| crystal | symmetry | system | functional | remark | highest Γ-point phonon frequency [cm-1] | experiment |
|---|---|---|---|---|---|---|
| Ag2NiSnF8 | P2/m | - | r2SCAN+U | without LO-TO splitting | 549 | - |
| Si | Ia-3 | +0.5% biaxial strain in the (110) plane | SCC-DFTB (tight binding) | without LO-TO splitting | 461 | unstrained Si (diamond, Fd-3m): highest zone-centre phonon = 520.2 cm⁻¹ (single crystal, 298 K, Raman scattering) |
| hexagonal AlZr2 | P-62m | - | r2SCAN meta-GGA | without LO-TO splitting | 337 | - |
| orthorhombic Al5AsNP3 | Imm2 | - | PET-OMAD-S (machine-learned potential) | without LO-TO splitting | 514 | - |
| triclinic As2CaS4 | P1 | - | r2SCAN+rVV10 | without LO-TO splitting | 413 | - |
| trigonal GeS4Se6Sn4 | P3m1 | - | r2SCAN+D3(BJ) | without LO-TO splitting | 338 | - |
| cubic Cu4MgY | F-43m | - | r2SCAN meta-GGA | without LO-TO splitting | 256 | - |
| orthorhombic GeS | Pnma | - | r2SCAN+rVV10 | without LO-TO splitting | 338 | - |
| kesterite-type Ag2GeS4Zn | - | - | r2SCAN meta-GGA | without LO-TO splitting | 373 | - |
| orthorhombic As2Rb2Si | Ibam | - | r2SCAN+rVV10 | without LO-TO splitting | 415 | - |
| Sr2ZnO3 | Immm | - | r2SCAN meta-GGA | has imaginary modes; without LO-TO splitting | 532 | - |
| tetragonal CsO4Rb2Tc | I-4 | - | r2SCAN meta-GGA | without LO-TO splitting | 799 | - |
| cubic Ba2O6RuTa | Fm-3m | - | r2SCAN meta-GGA | without LO-TO splitting | 787 | - |
| hexagonal Ga2STe | P63mc | +2.4% biaxial strain parallel to (0001), zero out-of-plane strain | r2SCAN+D3(BJ) | without LO-TO splitting | 298 | - |
| hexagonal AgLa2Si3 | P-6m2 | - | MACE-MPA-0 (machine-learned potential) | without LO-TO splitting | 279 | - |
| tetragonal CoMnZn4 | P4/mmm | [100] axis strained uniaxially by -3% | PET-OMat-S (machine-learned potential) | without LO-TO splitting | 240 | - |
| monoclinic AlO8VW2 | P2/c | - | r2SCAN+U | without LO-TO splitting | 838 | - |
| orthorhombic BaH2 | - | - | r2SCAN meta-GGA | without LO-TO splitting | 979 | - |
| orthorhombic MgPSbSi | I212121 | in the MgSiPAs lattice | HSE06 hybrid DFT | without LO-TO splitting | 524 | - |
| hexagonal Dy3FO12Se4 | P63mc | - | r2SCAN meta-GGA | has imaginary modes; without LO-TO splitting | 886 | - |
| tetragonal As2La2O2PdZn | P-4m2 | [100] axis strained uniaxially by +1.6% | r2SCAN meta-GGA | without LO-TO splitting | 411 | - |
| monoclinic CdMgSSe | Cm | - | DFT (PBEsol) | without LO-TO splitting | 328 | - |
| monoclinic O3Sc2 | - | - | r2SCAN meta-GGA | without LO-TO splitting | 686 | O3Sc2 (Ia-3): highest zone-centre phonon = 669 cm⁻¹ (powder, Raman) |
| GaIn4P2As3 | Imm2 | - | SevenNet-l3i5+D3(BJ) (machine-learned potential) | without LO-TO splitting | 335 | - |
| rhombohedral Cu5Ge | R32 | ε_biax = +1.6% in the (0001) plane | SevenNet-0 (machine-learned potential) | without LO-TO splitting | 230 | - |
| LiCuGa2Se2S2 | C2 | - | PET-OMAD-S+D3(BJ) (machine-learned potential) | without LO-TO splitting | 456 | - |
| NiAu6 | R-3m | - | PET-OMat-S (machine-learned potential) | without LO-TO splitting | 143 | - |
| KLi2Sb | R3m | - | PET-OMat-S (machine-learned potential) | without LO-TO splitting | 382 | - |
| orthorhombic AsBiNbTa | Pmm2 | - | PET-OMAD-S (machine-learned potential) | without LO-TO splitting | 252 | - |
| LaIr5Al2 | I4/mmm | on the lattice of LaPt5Al2 | PET-OMat-S (machine-learned potential) | without LO-TO splitting | 326 | - |
| orthorhombic Ca2O4Pt | Cmmm | - | SG4 | without LO-TO splitting | 537 | - |
| rhombohedral Ag2InSb | R-3m | - | r2SCAN meta-GGA | without LO-TO splitting | 128 | - |